Simulation summary

Within HSE06, BaRu₂Sn₂ (space group No. 139) is found to have a volume of 24.0 Å³/atom.
alpha-KHF2 (space group I4/mcm) was studied in revPBE, where its volume equals 15.7 Å³/atom. Experiment gives it a volume of 13.68 Å³/atom (diffraction).